Computed values

Task: estimate the hybrid DFT (HSE06) result for Rb3NaCa2F9 in P-3m1.
Answer: maximum absolute local magnetic moment on F (atomic-sphere integration) 0.17 μB

Task: estimate the r²SCAN+rVV10 shifted to the HSE06 gap result for K₃GdCl₆ (potassium gadolinium chloride) in P2₁/c, No. 14.
Answer: n(0) 1.58, electronic dielectric constant 2.49, 589 nm refractive index 1.59, birefringence in the long-wavelength limit 0.005, double refraction for 589 nm light 0.005 and Abbe number Vd 57

Task: estimate the hybrid DFT (HSE06) result for Rb₂U₃TcO₁₂ (rubidium uranium technetium oxide) in R3̄m, No. 166.
Answer: calculated lowest direct bandgap 2.53 eV

Q: What does DFT (r2SCAN) give for intermetallic CaLaIrPd in F4̄3m, No. 216?
A: The N(EF) is 0.21 per eV per atom.

Task: estimate the DFT (r2SCAN) result for a (100)-oriented surface of Zr₂Si (zirconium silicide) in I4/mcm, No. 140 (a half-occupied layer of Si termination above Zr).
Answer: surface energy γ 2.53 J m⁻²

Task: estimate the r²SCAN+rVV10 result for YO (yttrium oxide) in P3̄m1, No. 164.
Answer: m* of holes parallel to the (001) plane 4.0 m_e and c-axis hole effective mass 0.99 m_e

Q: What does DFT (PBEsol) give for intermetallic IrCu₂ in C2/m, No. 12 (remark: without LO-TO splitting)?
A: The ω_max(Γ) is 252 1/cm.

Q: What does hybrid DFT (HSE06) give for KUO3I in P21/m?
A: The calculated lowest direct bandgap is 2.57 eV, the calculated band gap including spin-orbit coupling is 2.00 eV and the calculated minimum direct band gap with spin-orbit coupling is 2.00 eV.

Q: What does GFN1-xTB (tight binding) give for In₃BP₄ in R3m, No. 160?
A: The stiffness matrix element C11 is 69.09 GPa, the stiffness matrix element C12 is 82.04 GPa, the stiffness matrix element C13 is 58.98 GPa, the stiffness matrix element C33 is 146.3 GPa and the stiffness matrix element C44 is 23.13 GPa.

Task: estimate the DFT (r2SCAN) result for intermetallic La₈CoRh₂ in C2/m, No. 12.
Answer: ωp 2.05 eV, square root of the mean-square Fermi velocity 2.39 ×10⁵ m/s, ρ0λ product 30.3 ×10⁻¹⁶ Ω m², lowest free-carrier plasma energy 1.95 eV, highest plasma frequency ωp in any direction 2.22 eV and electrical resistivity times electron mean free path (ρ·λ) for transport along the best axis 27.0 ×10⁻¹⁶ Ω m²

Task: estimate the r²SCAN+U result for Mn2Ta2O7 in C2/m (at 300 K).
Answer: Λ_median of heat-carrying phonons 8.1 nm, median group velocity of heat-carrying phonons 2.2 km/s and median phonon lifetime (heat-carrying modes) 3.0 ps

Task: estimate the hybrid DFT (HSE06) result for WB₂₆N₂₇ in Cm, No. 8.
Answer: calculated energy band gap 1.59 eV

Task: estimate the PET-OMAD-S (machine-learned potential) result for Y₂S₂Se in Immm, No. 71 (remark: without LO-TO splitting).
Answer: ω_max(Γ) 301 1/cm

Task: estimate the DFT (LDA) result for Li₂CN₂ in I4/mmm, No. 139 (ε_biax = +1% in the (001) plane).
Answer: wavenumber of the lowest-lying optical phonon at the Brillouin zone centre (negative if imaginary) 294.5 1/cm, orientationally averaged electronic relative permittivity εr,∞ 2.817, n∞ (orientational average) 1.678 and refractive index difference ne − no 0.458

Q: What does HSE12 give for Y2AsN in P4/mmm (at 10 GPa)?
A: The calculated energy band gap is 0.00 eV.

Task: estimate the LDA (VWN) result for SnTe₂ (tin telluride) in P6₃mc, No. 186.
Answer: average DOS within approximately ±0.2 eV of the Fermi level 0.522 states/eV per atom

Task: estimate the DFT (r2SCAN) result for CuRuF₆ (copper ruthenium fluoride) in P1̄, No. 2 (temperature: 600 K).
Answer: median speed of the phonons responsible for heat conduction along the easiest heat-flow direction 2.5 km/s and median lifetime of the phonons responsible for heat conduction along the easiest heat-flow direction 2.7 ps

Task: estimate the DFT (r2SCAN) result for intermetallic Mg₆RhAg₂ in P3̄m1, No. 164.
Answer: K0 63 GPa

Task: estimate the DFT (r2SCAN) result for intermetallic SrAg₅ in P6/mmm, No. 191 (ε_biax = +1.5% in the (112̄0) plane).
Answer: atomic volume 21.9 Å^3/atom
Measurements on unstrained SrAg5 (P6/mmm) find a volume of 21.47 Å³/atom (diffraction).

Q: What does r²SCAN+U give for SrCaCo(PO₄)₂ in P1̄, No. 2?
A: The elastic modulus c45 is -1.9 GPa, the elastic modulus c46 is -1.1 GPa and the elastic modulus c56 is 2.8 GPa.

Task: estimate the DFT (r2SCAN) result for Ca(OH)Br in P6₃mc, No. 186.
Answer: distance to the convex hull 0.0 meV/atom, cohesive energy 4.33 eV/atom and volumetric mass density 3.28 g/cc

Q: What does hybrid DFT (HSE06) give for CuPt-ordered InAs₀.₅P₀.₅?
A: The calculated lowest direct bandgap is 0.76 eV and the calculated band gap including spin-orbit coupling is 0.66 eV.

Q: What does DFT (r2SCAN) give for Ba3MgGeN4 in Pnna (at 300 K)?
A: The Λ_median of heat-carrying phonons is 19 nm, the median group velocity of heat-carrying phonons is 2.0 km/s and the median phonon lifetime (heat-carrying modes) is 9.3 ps.

Q: What does PBEsol on HSE06 bands+SOC give for hole-type charge carriers in 1T-ZrS₂?
A: The carrier drift mobility in the a direction at 300 K is 11 cm² V⁻¹ s⁻¹ and the 300 K charge-carrier drift mobility parallel to the c-axis is 57 cm² V⁻¹ s⁻¹.

Q: What does DFT (r2SCAN) give for K2Zn(NH2)4 in P-1?
A: The averaged K self-IFC is 41 N/m, the averaged Zn self-IFC is 167 N/m, the averaged N self-IFC is 525 N/m and the averaged H self-IFC is 251 N/m.

Q: What does DFT (r2SCAN) give for LaNiRhP₂ (lanthanum nickel rhodium phosphide) in P4/nmm, No. 129?
A: The centroid of the occupied Rh 4d PDOS (EF = 0) is -3.37 eV, the P 3p electron count per atom (filled states) is 3.5 and the centroid of the occupied P 3p PDOS (EF = 0) is -4.60 eV.

Q: What does SevenNet-l3i5 (machine-learned potential) give for Zr₄VCN₄ in I4mm, No. 107?
A: The enthalpy of formation is -1.35 eV/atom.

Task: estimate the DFT (r2SCAN) result for the Y-Si pair (Y_{Hf}–Si_{Hf}) in hafnon (HfSiO₄) (remark: the host may rearrange around Si_Hf–Y_Hf(+1); the host may rearrange around Si_Hf(+2)).
Answer: binding energy of the complex (positive if bound) for (Si_{Hf}–Y_{Hf})⁺ from Si_{Hf}²⁺ + Y_{Hf}⁻ 0.73 eV

Q: What does hybrid DFT (HSE06) give for HfSnS4 in I-4?
A: The calculated smallest valence-to-conduction band gap at the same k-point is 2.702 eV.

Q: What does DFT (r2SCAN) give for Hf3Ni4Sb4 in I-42m?
A: The Fröhlich coupling constant α for electrons is 0.205, the polaronic binding energy of a conduction electron is 6.1 meV, the effective mass of the electron polaron is 0.83 m_e and the mean LO phonon frequency ωLO is 30 meV.

Task: estimate the hybrid DFT (HSE06) result for Sr2Sn(Se4)(OH)6·6H2O in P-1.
Answer: calculated energy band gap 1.47 eV

Task: estimate the hybrid DFT (HSE06) result for Mg₂ZnO₃ (magnesium zinc oxide) in P6̄m2, No. 187 (ε_biax = -1% in the (0001) plane).
Answer: calculated energy band gap 3.72 eV